Within r2SCAN+rVV10 with HSE06 band edges, the Au (111) (Fm-3m)/InF3 (01-12) (R-3c) interface, lattice match 2 (remark: this method failed a lab check: a barrier's change between two metals on one substrate) is found to have a barrier height ΦBn of 1.58 eV and a barrier height ΦBp of 4.85 eV.
two-layer BiSbTe3 was studied in r2SCAN+rVV10 (remark: this method failed a lab check: work of separation), where its interlayer separation energy equals 0.31 J/m².
Within r2SCAN+rVV10, the Au (111) (Fm-3m)/YAlO3 (110) (Pnma) interface, lattice match 3 is found to have a minimum interfacial distance of 2.27 angstrom and an interfacial dipole shift of 1.07 eV.
Nd2W2O7(TeO3)2 (space group P-1) was studied in DFT-r2SCAN, where its atomic volume equals 14.0 A^3/atom. When it is measured, the volume is 13.75 Å³/atom (293 K, diffraction).
ordered BaPdTe0.75Se0.25 (space group Imm2) was studied in DFT-r2SCAN, where its mean separation ⟨d⟩ between selenium and its 3 closest neighbors equals 2.667 angstrom.
Within DFT-PBEsol, Ta2Zr2VN5 (space group P-6m2) is found to have a ΔEf of -1.34 eV/atom.
ZrCo4Ge6 (space group I-42m) was studied in DFT-r2SCAN, where its occupation n_4p per Ge atom equals 2.8 and its mean energy of the filled germanium 4p states measured from the Fermi level equals -4.26 eV.
Within r2SCAN+SOC, conduction electrons in ordered CdTe0.75Se0.25 (space group P-43m) is found to have a Seebeck coefficient (1e+18 cm⁻³ doping, 900 K) of -340 μV/K and a Seebeck coefficient (1e+19 cm⁻³ doping, 900 K) of -167 μV/K.